* lanthanum phosphate [#14]: MS2, Reuss's bound, as under hydrostatic pressure bulk elastic modulus 110 GPa; vs experiment: bulk modulus 125 GPa (single crystal, high-pressure single-crystal X-ray diffraction)
* TiHfB4 [#191]: r2SCAN bulk elastic modulus 257 GPa
* Ga4PAsSb2 [I-4]: PBEsol bulk elastic modulus 63 GPa
* PdTaTi2 [#123]: r2SCAN bulk elastic modulus 162 GPa
* BiRb2CsF6 [#146]: CAM-B3LYP bulk elastic modulus 23 GPa
* hcp lutetium: r2SCAN bulk elastic modulus 48 GPa; vs experiment: bulk modulus 48 GPa (polycrystal, 298 K)
* Tl2PbCuN6O12 [#69]: r2SCAN bulk elastic modulus 36 GPa
* SrSe2 [#15]: r²SCAN+rVV10 bulk elastic modulus 40 GPa